DFT results

crystal  space group  system  functional  volume [Å³ per atom]  experiment
rubidium thallium chromium bromide RbTl2CrBr6  R-3  -  r2SCAN+U+rVV10  33.5  -
antifluorite Li2O  -  -  r²SCAN  8.0  volume = 8.22 Å³/atom (diffraction)
Ba2Au  P-3m1  -  r2SCAN+SOC  50.5  -
intermetallic Cu7PtAu  Imm2  (100) in-plane biaxial strain of +2.4%  EAM (force field)  12.9  -
europium thorium hydride Eu2ThH8  Immm  -  r²SCAN  11.3  -
titanium indium nitride Ti2In2N  R-3m  -  r²SCAN  16.5  -
intermetallic LaMg6Ag6  Immm  -  r²SCAN  20.4  -
intermetallic HfZrRhZn  P4mm  -  r²SCAN  17.8  -
intermetallic Ag4Au5Cu  P2/m  -  EAM (force field)  16.3  -
SrGa2Al6  P4/mmm  -  r²SCAN  18.8  -
Cs2Na(NH2)3  P42/m  -  r²SCAN  16.4  -
intermetallic SrMg4Ag2  I4/mmm  -  r²SCAN  22.7  -
NiAs-type AlP  P63/mmc  -  HSE06  15.9  -
lithium oxide LiO3  Imm2  -  r²SCAN  9.7  volume = 9.78 Å³/atom (diffraction)
thallium protactinium selenide Tl8PaSe6  R-3  -  r2SCAN+rVV10  31.8  -
magnesium zinc molybdenum nitride MgZnMo2N4  P-3m1  -  r²SCAN  9.9  -